First-principles data

1. 1T-HfS2 (space group P-3m1), +2% strain applied along the [1-100] axis: DSH computed minimum direct band gap 2.769 eV
2. Ga3Al3P2As4 (space group P3m1): revM06 computed minimum direct band gap 3.294 eV
3. PbMgSeTe (space group R3m): revPBE0 computed minimum direct band gap 2.112 eV
4. rock-salt AlN, +1.5% [001] uniaxial strain, lateral dimensions fixed: DFT-r2SCAN computed minimum direct band gap 6.322 eV; vs measured: AlN (F-43m): smallest direct gap = 5.93 eV (film, spectroscopic ellipsometry)
5. Mg2Cd3S2Te3 (space group R3m): DFT-PBEsol computed minimum direct band gap 0.439 eV
6. Rb2PdH6 (space group Fm-3m): WC computed minimum direct band gap 3.551 eV
7. CsAg2RhF6 (space group R-3), +1.6% strain applied along the [11-20] axis: optB88-vdW computed minimum direct band gap 1.703 eV
8. Rb2PtS2 (space group Immm): DFT-HSE06 computed minimum direct band gap 3.025 eV